Simulation summary

crystal, symmetry, system, expt., method, remark, result
Mg3In2GaAs3Se3, Pmm2, -, -, HSE06, -, calculated min. direct gap 1.30 eV; density 4.34 g/cm³
V3CrAl, C2/m, -, -, r2SCAN, -, elastic modulus c46 2.3 GPa
delta-molybdenum mononitride, P63mc, -, "bulk modulus = 335 GPa (hexagonal delta, powder, synchrotron XRD in diamond-anvil cell)", rVV10, -, bulk modulus 308 GPa
DyPSe3S, P-1, "substitutional F impurity at the S site, growth conditions giving the lowest defect formation energy", -, r2SCAN+rVV10 with HSE06 band edges, -, "E_f(q = +1, EF = E_VBM) 0.78 eV; E_f(q = 0, EF = E_VBM) 1.49 eV; E_f(q = -1, EF = E_VBM) 2.62 eV"
In3Ga4P6As, R3m, -, -, LDA, -, conduction-band effective mass 0.06 m0
wurtzite gallium arsenide, -, (11-20) in-plane biaxial strain of +1.5%, -, r2SCAN, -, strain energy Es 5.068 meV per atom; half-trace of the in-plane stress tensor (compression negative) 2.338 GPa
GdCuF6, R-3m, in the LaCuF6 lattice, -, PBEsol, doubtful, reciprocal of the direction-averaged inverse hole effective mass 1.465 m0
Cs2AuBr, Cmcm, -, -, HSE06, -, calculated bandgap 1.21 eV